Simulation summary

Crystal & Symmetry & System & Functional & Mean atomic volume [Å³ per atom] & experiment \\
\hline
ordered Au$_3$Sn$_{3.5}$Si$_{1.5}$P$_6$ & C2 & - & r²SCAN+rVV10 & 20.9 & - \\
C4 Sc1 Zr1 & P6/mmm & - & r2SCAN & 8.8 & - \\
N2 Pb1 Zr1 & R-3m & - & r2SCAN & 14.8 & - \\
Pb3GeO8 & P2 & -3% biaxial strain in the (001) plane & r2SCAN & 12.2 & - \\
ScMo & P4/nmm & - & r2SCAN & 19.6 & - \\
Ge2 Ti1 W5 & P-4m2 & under 12 GPa & r2SCAN & 14.6 & - \\
Ba2 Rh2 Si1 & R-3m & - & r2SCAN & 30.3 & - \\
Co1 La6 Pd1 Pt2 & R3 & - & r2SCAN & 29.8 & - \\
Lu1 O6 Sb1 Sr2 & C2/m & - & r2SCAN & 13.8 & - \\
ordered Cd$_{0.5}$Hg$_{0.5}$S$_{0.5}$Te$_{0.5}$ & R3m & - & Stillinger-Weber (force field) & 29.0 & - \\
Na1 O3 Sb1 & Cmcm & - & r2SCAN & 11.4 & Na1 O3 Sb1 (R-3): volume 12.92 Å³/atom (diffraction) \\
Mo3 O8 Zn2 & P6$_3$mc & - & LAK & 11.3 & volume 11.06 Å³/atom (293 K, diffraction) \\
Al2 Nb1 Pt1 & P4/mmm & uniaxial strain ∥ [001]: -1.5% & HISS & 15.3 & - \\
Sr2Pd6SiB & R-3m & - & r2SCAN & 18.1 & - \\
Ag2 Se1 & P2$_1$2$_1$2$_1$ & - & r2SCAN & 20.1 & volume 19.80 Å³/atom (diffraction) \\
ordered Sr$_{0.75}$Ca$_{0.25}$F$_2$ & I4/mmm & - & SOGGA & 15.3 & - \\
Ba1 Nb2 O6 & P-31m & - & r2SCAN & 15.6 & Ba1 Nb2 O6 (P21/c): volume 13.86 Å³/atom (diffraction) \\
Al8 Ga1 & I4/mmm & - & r2SCAN & 16.0 & - \\
Fr3 Ni2 O4 & P2$_1$/m & - & r²SCAN+U & 20.9 & - \\
Br1 I2 Rb1 & Cm & - & r²SCAN+rVV10 & 41.5 & - \\
Al2 N1 P1 & R3m & under 6 GPa & PBEsol & 14.2 & - \\
Ga1 In1 N1 Sb1 & Pmmm & - & PBEsol & 18.6 & - \\
La3CuO6 & P2/m & - & r²SCAN+U & 14.9 & - \\
Ir1 Ni1 Si1 & P4/nmm & under 3 GPa & r2SCAN & 12.1 & - \\